1. monoclinic ordered Na0.5Li0.5Hg0.5Zn0.5GaS3 in C2, no. 5: HSE06 hybrid DFT calculated minimum direct band gap 2.67 eV, calculated energy gap including spin-orbit interaction 2.65 eV, density 3.93 g/cm^3, decomposition energy ΔEd (compound minus competing phases) 49 meV/atom
2. monoclinic AgCuPtS2 in P21/m, no. 11: r²SCAN+rVV10 calculated minimum direct band gap 0.56 eV
3. PtGeS4 in P2/m: HSE06 hybrid DFT calculated minimum direct band gap 2.15 eV, calculated energy gap including spin-orbit interaction 1.87 eV, calculated lowest direct energy gap with spin–orbit effects 2.15 eV
4. orthorhombic Fr2NiVS4 in Fddd, no. 70: HSE06 hybrid DFT calculated minimum direct band gap 1.96 eV, calculated energy gap including spin-orbit interaction 1.91 eV
5. scheelite-type calcium selenate: HSE06 hybrid DFT calculated minimum direct band gap 5.83 eV, calculated energy gap including spin-orbit interaction 5.78 eV
6. rhombohedral LiBaB9O15 in R-3c, no. 167: DFT (PBE) calculated minimum direct band gap 5.69 eV
7. trigonal CsNaTcBr6 in P-31c, no. 163: r²SCAN+rVV10 calculated minimum direct band gap 2.04 eV
8. tetragonal AlBN2 in I-42d, no. 122: HSE06 hybrid DFT calculated minimum direct band gap 4.12 eV, density 3.46 g/cm^3, decomposition energy ΔEd (compound minus competing phases) 268 meV/atom
9. monoclinic CaCuF5 in P21/c, no. 14: r2SCAN meta-GGA calculated minimum direct band gap 1.54 eV
10. monoclinic Pm2TbIn3Te6 in C2/m, no. 12: HSE06 hybrid DFT (remark: 4f levels left out) calculated minimum direct band gap 1.07 eV
11. tetragonal MgMo2O6 in P42/mnm, no. 136: HSE06 hybrid DFT calculated minimum direct band gap 2.50 eV, calculated energy gap including spin-orbit interaction 2.20 eV
12. PtN2 in Pa-3: HSE06 hybrid DFT calculated minimum direct band gap 2.74 eV
13. orthorhombic AIS: HSE06 hybrid DFT calculated minimum direct band gap 1.66 eV, density 4.79 g/cm^3, decomposition energy ΔEd (compound minus competing phases) -63 meV/atom; vs experimental value: band gap 1.98 eV (300 K, polarized electroreflectance); AgInS2 (chalcopyrite, I-42d): density 5 g/cm³ (X-ray)
14. Sc2VTe5 in C2/m: r²SCAN+rVV10 calculated minimum direct band gap 0.45 eV
15. Rb2LiYBr6 elpasolite in Fm-3m, no. 225: HSE06 hybrid DFT calculated minimum direct band gap 5.28 eV, calculated energy gap including spin-orbit interaction 5.16 eV, calculated lowest direct energy gap with spin–orbit effects 5.16 eV
16. cubic Ca6Ge2NF in Fm-3m, no. 225: GW (G₀W₀@r²SCAN) calculated minimum direct band gap 1.00 eV, quasiparticle residue at the top of the valence band 0.72, quasiparticle residue at the bottom of the conduction band 0.72, calculated energy gap including spin-orbit interaction 0.95 eV, calculated lowest direct energy gap with spin–orbit effects 0.95 eV
17. monoclinic RbIF4 in C2/c, no. 15: r2SCAN meta-GGA calculated minimum direct band gap 3.74 eV, calculated energy gap including spin-orbit interaction 3.52 eV
18. KBa4As3O in I4/mcm: HSE06 hybrid DFT calculated minimum direct band gap 1.98 eV, calculated energy gap including spin-orbit interaction 1.90 eV
19. rhombohedral CaNi2RuO6 in R3, no. 146: HSE06 hybrid DFT calculated minimum direct band gap 1.88 eV
20. monoclinic NaNi(SO4)F in C2/c, no. 15: r²SCAN+U calculated minimum direct band gap 4.54 eV
21. ZnTa2O6 in Imm2: HSE06 hybrid DFT calculated minimum direct band gap 4.54 eV; vs experimental value: ZnTa2O6 (Pbcn): band gap 4.36 eV
22. cubic NbCu3Po4 in P-43m, no. 215: HSE06 hybrid DFT calculated minimum direct band gap 1.76 eV, calculated energy gap including spin-orbit interaction 0.87 eV
23. monoclinic SrReO4F in C2/m, no. 12: HSE06 hybrid DFT calculated minimum direct band gap 5.45 eV, calculated energy gap including spin-orbit interaction 5.37 eV, calculated lowest direct energy gap with spin–orbit effects 5.43 eV
24. rhombohedral ordered ZnTe0.25S0.75 in R3m, no. 160: r²SCAN+rVV10 calculated minimum direct band gap 0.70 eV